DFT results

r2SCAN meta-GGA predicts that monoclinic Cu2Mo2O5 (copper molybdenum oxide) in C2/m has a volume of 11.4 Å^3/atom.

r2SCAN meta-GGA predicts that BeGa2S4 in I-4 has a volume of 19.2 Å^3/atom.

optB88-vdW predicts that monoclinic Cu2Al2SeS3 in C2 has a volume of 19.6 Å^3/atom.

As measured, CO2 (Pa-3) has a volume of 14.82 Å³/atom (150 K, diffraction). DFT (PBEsol) predicts that orthorhombic carbon dioxide (CO2) in Pna2_1 has a volume of 7.6 Å^3/atom.

Experiment gives unstrained Bi2Se3 (R-3m) a volume of 28.38 Å³/atom (diffraction). HSE06 hybrid DFT gives monoclinic bismuth selenide (Bi2Se3) in P2_1/m (-3% biaxial strain in the (100) plane) a volume of 31.7 Å^3/atom.

r2SCAN+U predicts that triclinic CuNi2Mn3(PO4)6 in P1 has a volume of 11.5 Å^3/atom.

r2SCAN meta-GGA predicts that monoclinic Sr2CaIn2Sb4 (strontium calcium indium antimonide) in C2/m has a volume of 32.7 Å^3/atom.

Experiment gives AgInS2 (I-42d) a volume of 24.16 Å³/atom (diffraction). r2SCAN meta-GGA predicts that chalcopyrite AgInS2 in I-42d has a volume of 24.6 Å^3/atom.

optB88-vdW gives hexagonal intermetallic MgTi5 in P-6m2 (at 10 GPa) a volume of 16.2 Å^3/atom.

r2SCAN meta-GGA gives monoclinic SrCoSb2S5 in P2_1/c a volume of 24.8 Å^3/atom.

r2SCAN+rVV10 predicts that triclinic tungsten triselenide (WSe3) in P1 has a volume of 22.6 Å^3/atom.

r2SCAN meta-GGA gives tetragonal AcBeGaO4 (actinium beryllium gallium oxide) in I-4 a volume of 13.8 Å^3/atom.

r2SCAN meta-GGA predicts that hexagonal Zr6PtSb2 (zirconium platinum antimonide) in P-62m (+2.4% biaxial strain in the (11-20) plane) has a volume of 22.6 Å^3/atom.

r2SCAN meta-GGA gives trigonal K4Li2Ba3Mg3H18 in P-3m1 a volume of 14.9 Å^3/atom.

PET-OMat-S (machine-learned potential) predicts that Ta5Mo2 in R-3m has a volume of 17.4 Å^3/atom.

HSE06 hybrid DFT predicts that triclinic Si4AsN3O2 in P1 (P1 order with 42% unlike pairs) has a volume of 13.2 Å^3/atom.